Simulation summary

O2 V1 (No. 62) / r²SCAN+U / volume: 11.0 Å³ per atom [lab value: O2 V1 (P21/c): volume = 9.79 Å³/atom (diffraction)]